Calculated properties

crystal  space group  theory  average linear thermal expansion coefficient at 300 K [×10⁻⁶ K⁻¹]  heat-capacity-weighted average of the mode Grüneisen parameters at 300 K  isobaric heat capacity Cp at T = 300 K [J/(mol K)]  entropy (298.15 K) [J/(mol K)]  observed
As3 B4 P1  Cm, No. 8  PBEsol  3.440  0.726  132.88  115.84  -
B2 RuAl  -  r²SCAN  7.682  1.814  45.80  50.20  -
monoclinic AlNbO4  -  r²SCAN  3.134  0.744  104.40  87.78  heat capacity 98.88 J/(mol K) (polycrystal, 273 K, DSC)
zinc-blende BeSe  F-43m, No. 216  PET-OMAD-S (machine-learned potential)  7.150  0.839  39.68  43.68  -
niobium sulfide (NbS)  P-6m2, No. 187  r²SCAN  8.034  1.895  45.34  49.10  -
SrTl intermetallic  Pm-3m, No. 221  PBEsol  21.06  1.481  51.48  109.74  -
rock-salt CaTe  Fm-3m  r²SCAN  14.96  1.464  49.20  80.54  standard entropy 80.8 J/(mol K) (298 K)
Co2 Ge1 Si3  Pn-3m, No. 224  PET-OMAD-S (machine-learned potential)  13.71  2.358  134.10  134.46  -